Within r2SCAN, UMn2Si2 in I4/mmm is found to have a principal EFG component Vzz at the Mn site of -1.11 ×10²¹ V/m², a Mn-site field-gradient asymmetry parameter of 0.24, a modulus of the manganese nuclear quadrupole coupling e²Qq/h of 8.84 MHz, a highest NQR transition frequency for Mn of 2.62 MHz, a principal EFG component Vzz at the Si site of 1.85 ×10²¹ V/m² and a Si-site field-gradient asymmetry parameter of 0.00. Within MACE-MPA-0+D3(BJ) (machine-learned potential), InGa2TeSe2 in P3m1, #156 is found to have an elastic stiffness coefficient c44 of 11.88 GPa and a Poisson's ratio (Voigt–Reuss–Hill average) of 0.253. Within vdW-DF3-opt1, HfSeH2 in R3m, #160 is found to have a lowest zone-centre optic mode frequency (negative when imaginary) of 169.3 cm^-1. Within r2SCAN+rVV10 shifted to the HSE06 gap, C7H8ClNOZn in P212121 is found to have a refractive index in the long-wavelength limit of 1.71, an optical dielectric constant of 2.91, a refractive index at 589 nm of 1.74, a Δn (long-wavelength limit) of 0.126, a Δn at 589 nm of 0.134 and an Abbe value of 30. C15H16O2S in P-1, #2 was studied in r2SCAN+rVV10, where its effective mass mn* for electrons 12° away from [1−10] equals 2.4 m_0 and its conduction-band effective mass along the [110] axis equals 6.0 m_0. Experiment gives LaTaO4 (Cmc21) a = 3.931, b = 14.793, c = 5.618 Å (diffraction, on the paper's own axes). orthorhombic lanthanum tantalate was studied in HSE06, where its a equals 3.940 angstrom, its b equals 14.80 angstrom and its lattice parameter c equals 5.636 angstrom. α-manganese(II) sulfate was studied in r2SCAN+U, where its square root of the a-axis mean-square displacement of Mn at 298 K equals 0.106 angstrom, its b-axis RMS displacement of Mn at 298 K equals 0.094 angstrom, its rms thermal displacement of Mn atoms parallel to c at 298 K equals 0.089 angstrom, its square root of the a-axis mean-square displacement of S at 298 K equals 0.071 angstrom, its b-axis RMS displacement of S at 298 K equals 0.079 angstrom and its rms thermal displacement of S atoms parallel to c at 298 K equals 0.088 angstrom. Within r2SCAN+rVV10, MgHg3Cl8 in R-3m is found to have a closest Mg–Cl contact distance of 2.53 angstrom and a closest Hg–Cl contact distance of 2.65 angstrom. Indium on the tin site (next to 2 Ge, 1 Si and 1 Sn) in Sn3Ge4Si5 in Cm, #8 (1/6 substitution) was studied in PET-OMat-S (machine-learned potential), where its ΔE_sub equals 0.24 eV. Within r2SCAN+D3(BJ), LiBiOSe in P4/nmm, #129 is found to have a ΔHf of -1.22 eV atom⁻¹. Ni4AlPSe4 in P-3m1, #164 was studied in r2SCAN+rVV10, where its volume per atom equals 17.4 Å^3/atom. Within r2SCAN+rVV10, C6H14CuN2O6 in P21, #4 is found to have a Pugh's ratio B/G of 1.95, a longitudinal speed of sound of 4.30 km s⁻¹, a shear wave velocity of 2.37 km s⁻¹, a mean acoustic wave velocity of 2.64 km s⁻¹, a Debye characteristic temperature of 391 K and a κL,min of 1.2 W/m·K. Within r2SCAN+U on a learned potential's paths, Ba migration by the vacancy mechanism in Ba2Ti6O13 in C2/m (charge: 2, path: the easiest) is found to have a migration energy barrier of 3.34 eV. Within r2SCAN+SOC, electrons in Ba2SnS4 in P21/c is found to have a peak τ-scaled power factor σS²/τ at 300 K of 2.8 ×10¹⁰ W/(m K² s), a peak τ-scaled power factor σS²/τ at 600 K of 7.2 ×10¹⁰ W/(m K² s) and a peak τ-scaled power factor σS²/τ at 900 K of 11 ×10¹⁰ W/(m K² s). RhPdPt2 in P4/mmm, #123 was studied in r2SCAN, where its average interband ε₂ between 800 and 2500 nm equals 56. Within r2SCAN, Ca2HfPt4Ga3 in P-4m2 is found to have a volume per atom of 19.3 Å^3/atom. Within r2SCAN, YbIr3B2 in P6/mmm, #191 is found to have an absorption cross section per unit volume of a small sphere in water from 400 to 700 nm of 11 μm²/μm³ and an absorption cross section per unit volume of a small sphere in water from 700 to 1350 nm of 6.5 μm²/μm³. Within r2SCAN+rVV10, Li3YSc2Te6 in C2/m, #12 is found to have an avg. Bader charge (Li) of 0.90 e, an avg. Bader charge (Y) of 1.85 e, an avg. Bader charge (Sc) of 1.71 e and an avg. Bader charge (Te) of -1.33 e. Measurements on MnCO3 (R-3c) find a C33 of 133 GPa (Brillouin scattering), a C44 of 44.5 GPa (Brillouin scattering) and a C66 of 66 GPa (Brillouin scattering). rhodochrosite (MnCO3) in R-3c was studied in optB86b-vdW, where its elastic stiffness coefficient c33 equals 121 GPa, its elastic stiffness coefficient c44 equals 40.9 GPa and its elastic stiffness coefficient c66 equals 59.7 GPa. Ag2AuAlF6 in C2/m, #12 was studied in r2SCAN, where its shear modulus of elasticity equals 18.7 GPa, its elastic modulus equals 50.9 GPa, its transverse contraction ratio equals 0.36, its mass density equals 6.79 g cm⁻³, its bulk modulus of elasticity equals 53.4 GPa and its universal elastic anisotropy index equals 3.3. RuSiSe in Pmn21 was studied in HSE06 with spin-orbit coupling where it matters, at 300 K, where its conduction-band DOS effective mass from HSE06 equals 0.92 m_0. Within r2SCAN+rVV10, C10H11NO2S in P-1, #2 is found to have an electron effective mass at 14° from the c axis of 6.2 m_0, an effective mass mn* for electrons 22° away from [110] of 30 m_0 and an electron effective mass m* along a direction tilted 23° from the reciprocal axis b* of 49 m_0. HfTaIr in Pmmn was studied in r2SCAN, where its principal EFG component Vzz at the Ta site equals 13.1 ×10²¹ V/m². Within v2-sregTM, OsGaO4 in P21/c, #14 (-0.5% equibiaxial strain in (100)) is found to have an electronic density of states near the Fermi level (within about 0.4 eV) of 0.542 states/eV per atom. Ba2Os3IrB4 in P-4m2, #115 was studied in r2SCAN (remark: the magnetic order is undecided), where its net magnetic moment μ equals 0.00 μB per atom. NiCu4Zn5 in P4/mmm, #123 was studied in r2SCAN, where its ε2^inter(3 eV) equals 9.6 and its ε2^inter(5 eV) equals 6.1. Within PBEsol, Mg7CuPb4 in Imm2 (middle pair) is found to have a minimum Cu–Cu separation of 4.763 angstrom. Cs2Li2UTe4 in C2/m, #12 was studied in HSE06, where its computed smallest direct gap equals 2.02 eV. Within r2SCAN and HSE06, berthierite (FeSb2S4) is found to have an ε(0) of 29.9. Within r2SCAN, Y6Pd5Ga in Cmmm, #65 is found to have a mean Y Bader volume of 15.8 Å3, a mean Pd Bader volume of 27.9 Å3 and a mean Ga Bader volume of 26.1 Å3. Within PBEsol+DMFT, the (100) surface of Co2PdSi2 in P4/mbm (6.6 Å film) is found to have a max. long-lived d moment (PM state) of 0.568 Bohr magnetons, a largest instantaneous d-shell magnetic moment of 1.484 Bohr magnetons and a quasiparticle mass renormalization of 1.762. Within r2SCAN, Mg2PdIn in P63/mmc, #194 is found to have an ε2^inter(0.5 eV) of 37, an ε2^inter(0.75 eV) of 14, an ε2^inter(1 eV) of 9.0, an ε2^inter(1.25 eV) of 9.6, an ε2^inter(1.5 eV) of 16 and an ε2^inter(2 eV) of 19.